PET-OMat-S (machine-learned potential) run on Sn5GeSi2 in Cm finished: average volume per atom = 30.6 Å^3/atom
r2SCAN run on CaCu5-type YCu5 in P6/mmm finished: density of electronic states g(E) within roughly 0.2 eV on either side of the Fermi level = 0.483 states/eV per atom
LDA run on Ruddlesden–Popper Li2SrNb2O7 in I4/mmm finished: CBM effective mass = 0.40 m_0
revPBE+D3(BJ) run on wurtzite ZnS in P63mc, +1% biaxial strain in the (0001) plane finished: average volume per atom = 20.0 Å^3/atom; vs observed: unstrained ZnS (P63mc): volume 19.81 Å³/atom (diffraction)
anisotropic Eliashberg theory in PBEsol run on Li2AgIn in F-43m finished: anisotropic Eliashberg Tc = 0.1 K
PBEsol run on YTh3 in Pm-3m finished: density of electronic states g(E) within roughly 0.4 eV on either side of the Fermi level = 1.587 states/eV per atom
r2SCAN run on KCu2F5 in Cmmm finished: calculated minimum direct energy gap = 1.26 eV
revPBE run on CsCl-type TiRu finished: density of electronic states g(E) within roughly 0.2 eV on either side of the Fermi level = 0.268 states/eV per atom, mean Fermi speed = 6.622 10⁵ m/s, Drude ħω_p (rms average over x, y and z) = 4.951 eV, (ρλ)_avg over directions = 14.57 10⁻¹⁶ Ω m²
PBE run on ScAu2 in I4/mmm finished: ρ = 12.98 g/cm^3, decomposition energy ΔEd (compound minus competing phases) = -121 meV per atom, cohesive energy (E_coh) = 4.23 eV/atom, electronic density of states at the Fermi level N(EF) = 0.37 per eV per atom
HSE06 run on RbBiNb2O7 in Pmc21 (remark: without LO-TO splitting) finished: ω_max(Γ) = 976 1/cm
r²SCAN+D4 run on Bi2IBr in C2/m finished: closest approach in energy of the top valence band to the next lower band around the VBM = 0.31 eV, lowest hole effective mass in any crystal direction = 0.40 m_0, maximum eigenvalue of the hole effective-mass tensor = 4.43 m_0, energy separation between the highest and second-highest valence bands at the VBM k-point = 0.41 eV, limited electron DOS mass = 0.33 m_0
PBEsol run on rock-salt rubidium iodide, at a pressure of 1 GPa (remark: doubtful) finished: αV/3 (300 K) = 27.87 ×10⁻⁶ K⁻¹, Grüneisen constant γ at 300 K = 1.471; vs observed: RbI (NaCl structure, Fm-3m) at ambient pressure: linear thermal expansion coefficient 38.8 10⁻⁶/K (300 K, X-ray), Grüneisen parameter 1.51 (298 K, thermal expansion data)
PBEsol run on CaPd2Ge2 in I4/mmm, wavelength: 633, thickness: 10 finished: chroma C* = 15, α_sol (flat surface) = 39 %, luminous transmittance in daylight (10 nm film) = 49 %, width of the energy window where the principal components of Re ε differ in sign = 0.00 eV, ΔR between polarizations at 633 nm = 19 points
PET-OMAD-S (machine-learned potential) run on fluorite-type PtSn2 in Fm-3m finished: average volume per atom = 22.4 Å^3/atom; vs observed: volume 22.25 Å³/atom (diffraction)
r2SCAN run on CsCrCl3 in I4/mcm finished: average volume per atom = 25.9 Å^3/atom; vs observed: CsCrCl3 (P63mc): volume 28.38 Å³/atom (diffraction)
r²SCAN+rVV10 run on NaLi2NbSe4 in P-1 finished: ΔEf = -1.15 eV/atom
self-consistent phonons (a learned potential corrected by r²SCAN, on DFT's structure as the potential relaxed it when warm) run on BaCu3InS4 in Ama2 finished: SCPH phonon free energy at 300 K using a machine-learned potential corrected to r2SCAN = -31.1 meV per atom, SCPH atomic volume at 300 K using an r2SCAN-corrected potential = 21.42 Å^3/atom, anharmonicity measure σ at 300 K from SCPH with an r2SCAN-corrected potential = 0.36
r²SCAN+rVV10 run on BaAg2Se2 in Pnma finished: average volume per atom = 25.4 Å^3/atom
r²SCAN+U run on MgFe5O8 in F-43m finished: ρ = 4.70 g/cm^3, decomposition energy ΔEd (compound minus competing phases) = 28 meV per atom
PBEsol run on TaGa3 in I4/mmm (remark: doubtful) finished: Drude ħω_p (rms average over x, y and z) = 2.603 eV, Drude plasma frequency for light polarized in the basal plane = 2.582 eV, intraband plasma energy for polarisation parallel to the c axis = 2.644 eV
PET-MAD-S 1.6 (machine-learned potential) run on TaVC in P3m1 finished: lowest zone-center optical phonon frequency (negative if imaginary) = 167.6 1/cm
isotropic Eliashberg theory in PBEsol run on LaPdSi in P-6m2 finished: isotropic Eliashberg Tc = 7.3 K
PBEsol run on Ti2NbCN2 in P3m1, at the lattice parameters of Hf2NbCN2 finished: density of electronic states g(E) within roughly 0.2 eV on either side of the Fermi level = 0.453 states/eV per atom, Drude ħω_p (rms average over x, y and z) = 5.523 eV, Drude plasma frequency for light polarized in the basal plane = 5.580 eV, intraband plasma energy for polarisation parallel to the c axis = 5.407 eV, (ρλ)_avg over directions = 9.274 10⁻¹⁶ Ω m², ρ0λ within the basal plane = 9.113 10⁻¹⁶ Ω m²
RPBE run on fluorite-type CoSi2 in Fm-3m, -1% uniaxial strain along [001] finished: average volume per atom = 13.0 Å^3/atom; vs observed: unstrained CoSi2 (Fm-3m): volume 12.87 Å³/atom (diffraction)